Calculated properties

Within r2SCAN, MoIr3 (P6_3/mmc) (-1.5% (0001) biaxial strain) is found to have a volume of 14.2 Å³ per atom. As measured, unstrained MoIr3 (P63/mmc) has a volume of 14.29 Å³/atom (diffraction).
Within r²SCAN with spin–orbit coupling, D022 NbAl3 (remark: The undoped crystal's own electrons and holes change the coefficient by 10 μV/K or more up to 10²¹ per cm³ at 300 K, up to 10²¹ at 600 K and up to 10²¹ at 900 K, and the second set's often at heavier doping and lower temperature too. Those values hang on the overlap, and on giving electrons and holes the same relaxation time. HSE06 gives these bands no gap) is found to have a undoped Seebeck coefficient with scattering by density of states (300 K) of -75 μV/K, a undoped Seebeck coefficient with scattering by density of states (600 K) of -70 μV/K and a undoped Seebeck coefficient with scattering by density of states (900 K) of -61 μV/K.
Within r2SCAN, CaBiAsO6 (P312) is found to have a mean electron mass of 0.45 electron masses.
V4WMo5 (P4/mmm) was studied in r2SCAN, where its reflectance (450 nm) equals 56 %, its reflectance (550 nm) equals 59 %, its reflectance (633 nm) equals 60 % and its reflectance (650 nm) equals 60 %.
AgZn2InS4 (I-42m) was studied in Boltzmann equation in r²SCAN, where its share of the lattice thermal conductivity that is tunnelling between modes at 300 K by the Boltzmann equation in r2SCAN equals 2.74 %, its ratio of the best direction's lattice thermal conductivity to the worst's at 300 K by the Boltzmann equation in r2SCAN equals 1.10, its lattice thermal conductivity in its worst direction at 300 K by the Boltzmann equation in r2SCAN equals 3.51 W/(m K), its mean width of the phonons, as a share of their frequency, at 300 K by the Boltzmann equation in r2SCAN equals 1.43 % and its mean lattice thermal conductivity at 300 K by the Boltzmann equation in r2SCAN equals 3.74 W/(m K).
A chlorine interstitial defect (Cl(i)) in monoclinic ZrO2 (P2_1/c) was studied in DD-RSH-CAM (remark: further charges may be stable), where its transition level above valence band (+3/+1) equals 1.97 eV, its transition level below conduction band (+3/+1) equals 4.30 eV, its transition level above valence band (+1/0) equals 2.54 eV, its transition level below conduction band (+1/0) equals 3.74 eV, its transition level above valence band (0/-1) equals 2.74 eV and its transition level below conduction band (0/-1) equals 3.53 eV.
NaPdNp2S4 (Cmcm) was studied in r2SCAN, where its field gradient Vzz (Na) equals 0.41 ×10²¹ V/m², its field gradient's asymmetry (Na) equals 0.20, its quadrupole coupling size (Na) equals 1.03 MHz and its highest NQR line (Na) equals 0.520 MHz.
Within r2SCAN, CdMgTe2 (Pmm2) is found to have a lowest optical phonon at the zone centre (negative if imaginary) of 27.44 cm⁻¹.